Simulation summary

Calculations on Y$_{2}$RuAl$_{4}$Ge$_{2}$ in I4/mmm, #139 with DFT-r2SCAN yield a cell volume per atom of 19.2 Å³ per atom. Calculations on SrPtAs$_{2}$O$_{5}$ in Pmmn, #59 with DFT-r2SCAN yield a cell volume per atom of 15.6 Å³ per atom. Calculations on GeBPO$_{5}$ in Pna2$_{1}$, #33 with r2SCAN+rVV10 yield a cell volume per atom of 13.7 Å³ per atom. With DFT-PBEsol, we obtain for CsCl-type ScIr a cell volume per atom of 16.2 Å³ per atom. Experimentally, it has a volume of 16.48 Å³/atom (diffraction).